First-principles data

At the r2SCAN level, bismuth orthotantalate (C2/c, #15) shows a bulk modulus B of 116 GPa.
According to r2SCAN, Lu2InN3 (P-3m1, #164) has a theoretical direct band gap of 2.37 eV.
At the r2SCAN level, YIn6P7S28 (I-4) shows a heat of formation of -0.56 eV/atom.
At the PBE force theorem, Monte Carlo level, BaFe2O2S2 (Pmna, #53) (transition: Néel) shows a force-theorem Neel temperature of 1089 K.
At the r2SCAN level, CsZn4Sb3 (R-3m, #166) shows a heat of formation of -0.21 eV/atom.
At the r2SCAN+U+rVV10 level, MgCo2Cl6 (Pnnm, #58) shows a current spin polarization P (maximized over direction) of 0.0 %, a maximal altermagnetic spin-splitting energy of 0.00 eV, an average altermagnetic spin splitting of 0.000 eV and an E(lowest non-altermagnetic order) − E(lowest altermagnetic order) of -0.7 meV per magnetic atom.
According to PBEsol, LiCuZr4S8 (I-4m2) has a density of states within about 0.4 eV of the Fermi energy of 0.380 states/eV per atom.
At the r2SCAN+rVV10 level, sodium aurate (Cmcm, #63) shows a heat of formation of -0.86 eV/atom.
According to HSE03, ErTaP2Cl2 (R-3m) (at 6 GPa) has a theoretical Eg of 0.00 eV.
At the PBE level, gadolinium oxide fluoride (Pnma, #62) shows a magnetization M of 0.00 μB per atom.
According to r2SCAN, LaZnGe2 (Cmcm, #63) has a mass density of 6.74 g/cc, a cohesive energy Ec of 3.90 eV/atom and an electronic density of states at the Fermi level N(EF) of 0.301 per eV per atom.
According to DFT (HSE06), FeCrO3 (R-3, #148) (start: HSE06) has a bandgap of the HSE06 calculation used as input to G0W0 of 2.79 eV.
At the DD-r2SCANH with spin-orbit coupling level, CsYS2 (R-3m, #166) shows a theoretical Eg of 3.75 eV.
At the r2SCAN+rVV10 level, anhydrous magnesium sulfate (R-3, #148) shows a bulk modulus B of 53 GPa. Experiment gives MgSO4 (Cmcm) a bulk modulus of 64.11 GPa (neutron powder diffraction to 6.4 GPa at room temperature).
At the LDA (VWN) level, antifluorite sodium monosulfide (Fm-3m, #225) shows a theoretical lowest direct bandgap of 2.320 eV.
At the r2SCAN+U level, manganese(IV) fluoride (P-1, #2) shows a heat of formation of -2.39 eV/atom. Experiment gives MnF4 (phase not stated) a formation enthalpy of -1108 kJ/mol, or -2.297 eV/atom (298 K).